DFT results

crystal & space group & case & method & theoretical band gap [eV] & observed \\
\hline
silicon (Si) & P21/m & - & HSE06 & 0.80 & Si (diamond cubic, Fd-3m): band gap 1.1 eV \\
IrMoO6 & P21/c & - & HSE06 & 0.00 & - \\
TiGe3O8 & C222 & - & PBE0 & 5.47 & - \\
dizirconium carbide (Zr2C) & P-3m1 & cell parameters taken from Ti2C & WC & 0.00 & - \\